Q: What does HSE06 give for HfNa<sub>2</sub>F<sub>6</sub> in P4<sub>2</sub>/mnm, #136?
A: The calculated band gap is 9.39 eV.

Task: estimate the HSE06@PBE result for antifluorite Be<sub>2</sub>C ((001) plane strained biaxially by +3%, remaining dimensions unchanged).
Answer: calculated band gap 1.45 eV

Task: estimate the HSE06@PBE result for Al<sub>2</sub>GaAs<sub>3</sub> in I-4m2, #119 (lattice fixed to that of GaAl<sub>2</sub>P<sub>3</sub>).
Answer: calculated band gap 1.86 eV

Task: estimate the r²SCAN result for In<sub>3</sub>Rh<sub>2</sub>Ti<sub>3</sub> in P-62m, #189.
Answer: calculated band gap 0.00 eV

Q: What does DD-r2SCANH with spin-orbit coupling give for sulvanite-type Cu3TaS4 in P-43m?
A: The calculated band gap is 3.15 eV.
In experiments on it, the optical gap is 2.7 eV (at an unstated temperature, by optical absorption).

Task: estimate the r2SCAN+rVV10 result for SnNaKSb<sub>2</sub> in I-4m2, #119.
Answer: calculated band gap 0.00 eV

Task: estimate the r²SCAN result for Ni3S2 in R32.
Answer: calculated band gap 0.00 eV
Measurements on it find a band gap of 0 eV (a metal, no gap).

Task: estimate the HSE06@PBE result for B<sub>3</sub>N<sub>2</sub>P in I-4m2, #119 (under biaxial strain of -1% in the (100) plane).
Answer: calculated band gap 2.11 eV